Calculated properties

| formula | space group | case | experiment | functional | calculated band gap [eV] |
|---|---|---|---|---|---|
| LiCdBS3 | P31 | - | - | G0W0 with spin-orbit coupling | 4.46 |
| B4 MgSe | - | at 4.5 GPa | MgSe (zinc blende, F-43m) at ambient pressure: band gap 4.05 eV (300 K) | GW (G₀W₀@PBE) | 4.44 |
| rhombohedral Pb2SnBr6 | R-3m, no. 166 | - | - | HSE06 | 2.84 |
| SiSn | P-6m2 | -2.4% biaxial strain in the (0001) plane | - | LDA | 0.00 |
| monoclinic KNbWO6 | P2, no. 3 | - | - | r²SCAN | 2.39 |
| rhombohedral Na5Co2Al3O10 | R-3m, no. 166 | - | - | HSE06 | 4.27 |
| B2 MgY | Pm-3m | +2.4% uniaxial strain along [110], other dimensions held | - | r²SCAN | 0.00 |
| cubic ZnSc2N2F2 | F-43m, no. 216 | - | - | HSEsol | 1.48 |
| cubic MgGeFe4O8 | F-43m, no. 216 | treated as non-magnetic | - | WC | 0.00 |
| trigonal Cs2LiRhBr6 | P-3m1, no. 164 | - | - | DD-r²SCANH with spin-orbit coupling | 4.04 |
| wurtzite AlN | - | at 5 GPa | AlN (hexagonal, P63mc) at ambient pressure: band gap 6.28 eV (0 K) | PBE0 | 6.50 |
| NaZnAs | P4/nmm | - | - | HSE06 | 1.22 |
| zinc-blende GaAs | F-43m, no. 216 | -1.5% [110] uniaxial strain | unstrained GaAs (F-43m): band gap 1.4 eV (300 K) | PBE0@PBE | 1.90 |
| tetragonal TlAlSe2 | I4/mcm, no. 140 | - | - | HSE06 | 1.05 |
| Li2ZnCl4 | Fd-3m | - | - | HSE06 | 5.87 |
| C15 YPt2 | - | keeping the YIr2 lattice | unstrained YPt2 (C15, Fd-3m): band gap 0 eV (a metal, no gap) | r²SCAN | 0.00 |
| β-Li2TiO3 | C2/c, no. 15 | - | - | DD-r²SCANH | 5.63 |
| tetragonal Ag2CuTaS4 | P-42m, no. 111 | - | - | HSE06 | 2.81 |
| cubic KNa3Br4 | Pm-3m, no. 221 | - | - | HSE06@PBE | 5.14 |
| orthorhombic KTiO2F | Cmcm, no. 63 | - | - | r²SCAN+rVV10 | 2.14 |
| hexagonal La2O3 | P-3m1 | - | band gap 6.0 eV (approximate) | PBE0@PBE | 6.47 |
| CsRb(N3)2 | P4/m | - | - | r²SCAN | 4.65 |
| tetragonal LaCuOSe | P4/nmm, no. 129 | - | band gap 2.8 eV (powder, diffuse reflectance absorption edge) | HSE06 | 2.72 |
| stishovite (SiO2) | P42/mnm | - | optical gap 8.75 eV (single crystal, 290 K, optical absorption threshold) | HSE06@PBE | 7.52 |
| Ru2TiGe | Fm-3m | - | - | PBE | 0.00 |
| TiMoTe4 | - | nanosheet | - | PBE | 0.00 |
| monoclinic SnSiO4 | P2_1/c, no. 14 | (010) slab, film thickness 6.8 Å | - | PBEsol+D3 | 1.89 |
| rhombohedral CsNbF6 | R-3, no. 148 | - | - | r²SCAN | 6.21 |
| wurtzite CdS | - | - | band gap 2.4 eV (greenockite) | GLLB-SC | 2.46 |
| tetragonal Tl2ZnF4 | I4/mmm, no. 139 | - | - | HSE06 | 4.79 |
| Ba8Ti3SiS16 | Pm | - | - | DD-r²SCANH with spin-orbit coupling | 3.72 |
| stannite Cu2ZnGeSe4 | - | - | Cu2ZnGeSe4 (tetragonal): band gap 1.63 eV | B3LYP | 0.94 |